Laboratory data

Ba2SnO4 (I4/mmm, Z = 2) was studied experimentally, and its unit cell volume equals 226.3 Å³.
As measured, CsVOF3 (Pbam, 24 atoms per cell, 150 K, diffraction) is found to have a unit cell volume of 411.9 Å³.
As measured, SrTiO3 (I4/mcm, Z = 4, 50 K) is found to have a unit cell volume of 236.4 Å³.
LiFePO4 (Pnma, 28 atoms per cell, diffraction) was studied experimentally, and its unit cell volume equals 291.5 Å³.
As measured, LiPH21S3N7 (P-1, Z = 2, diffraction) is found to have a unit cell volume of 658.2 Å³.
As measured, CaO (Fm-3m, Z = 4, 298 K, diffraction) is found to have a unit cell volume of 111.5 Å³.
Nd2NiB10 (Pbam, 26 atoms per cell, diffraction) was studied experimentally, and its unit cell volume equals 263.6 Å³.
Ca3MnH12S2O17 (P-62c, Z = 2, 293 K, diffraction) was studied experimentally, and its unit cell volume equals 682.8 Å³.
As measured, Pd (ccp, Fm-3m, 4 atoms per cell) is found to have a unit cell volume of 58.84 Å³.
RhMg (CsCl type, Pm-3m, Z = 1, 298 K) was studied experimentally, and its unit cell volume equals 29.76 Å³.
As measured, NaHF2 (R-3m, hexagonal axes, Z = 3, diffraction) is found to have a unit cell volume of 144 Å³.
BeTe (zincblende, F-43m, Z = 4) was studied experimentally, and its unit cell volume equals 178.5 Å³.
As measured, Gd6Mn23 (Fm-3m, 116 atoms per cell, diffraction) is found to have a unit cell volume of 1990 Å³.
RbBr (fcc, Fm-3m, Z = 4, 0 K, extrapolated from room temperature to static limit, zero-point motion removed) was studied experimentally, and its unit cell volume equals 311.7 Å³.
La3RuI3 (P21/m, Z = 2, 293 K, diffraction) was studied experimentally, and its unit cell volume equals 506.6 Å³.
In2Cu2O5 (Pna21, Z = 4, diffraction) was studied experimentally, and its unit cell volume equals 426.7 Å³.
Ti2AlN (H phase, P63/mmc, Z = 2, 1373 K) was studied experimentally, and its unit cell volume equals 108.6 Å³.
Ba2NiH6O6 (P21/c, 30 atoms per cell, 298 K, diffraction) was studied experimentally, and its unit cell volume equals 317.5 Å³.
As measured, AgGaTe2 (chalcopyrite, I-42d, 16 atoms per cell, 667 K, X-ray powder diffraction) is found to have a unit cell volume of 483.1 Å³.
CrAgS2 (R3m, hexagonal axes, Z = 3, 4 K, diffraction) was studied experimentally, and its unit cell volume equals 215.1 Å³.
As measured, CdI2 (CdI2 type, P-3m1, Z = 1) is found to have a unit cell volume of 104.5 Å³.
As measured, K7BaLu2B15O30 (R32, hexagonal axes, Z = 3, 296 K, diffraction) is found to have a unit cell volume of 2280 Å³.
Mn2FeWO6 (R3, hexagonal axes, Z = 3, polycrystal, 295 K, synchrotron powder XRD) was studied experimentally, and its unit cell volume equals 338.7 Å³.
PuPt3 (AuCu3 type, Pm-3m, Z = 1) was studied experimentally, and its unit cell volume equals 69.07 Å³.
As measured, CaCo2P2 (I4/mmm, Z = 2, 2 K, neutron powder diffraction) is found to have a unit cell volume of 141.7 Å³.
TlGdS2 (alpha-NaFeO2 type, R-3m, hexagonal axes, Z = 3) was studied experimentally, and its unit cell volume equals 325.2 Å³.
As measured, Cu12As4S13 (I-43m, 58 atoms per cell, diffraction) is found to have a unit cell volume of 1058 Å³.
As measured, Ba2ScOsO6 (Fm-3m, Z = 4, 295 K, powder X-ray diffraction) is found to have a unit cell volume of 541.8 Å³.
As measured, PoPb (Fm-3m, Z = 4, diffraction) is found to have a unit cell volume of 286.2 Å³.
As measured, Sr2VO4 (I4/mmm, 14 atoms per cell, powder, 20 K, high-resolution synchrotron XRD) is found to have a unit cell volume of 183.8 Å³.
As measured, DyH9C5N2O8 (C2221, Z = 4, 296 K, diffraction) is found to have a unit cell volume of 1046 Å³.
As measured, FePd3 (ordered AuCu3 type, Pm-3m, Z = 1, 296 K, X-ray powder diffraction) is found to have a unit cell volume of 57.25 Å³.